r2SCAN meta-GGA run on Ba2SnWO6 [R3, No. 146] finished: V/N = 16.9 Å^3/atom
PET-OMAD-S (machine-learned potential) run on rock-salt TlBr [Fm-3m] finished: V/N = 35.2 Å^3/atom [measured: TlBr (Pm-3m): volume = 31.52 Å³/atom (diffraction)]
r2SCAN+rVV10 run on Tl5Ag(PO4)2 [P1, No. 1] finished: V/N = 18.0 Å^3/atom
r2SCAN meta-GGA run on Li4Ba3Si2N6 [C2/m, No. 12] finished: V/N = 13.4 Å^3/atom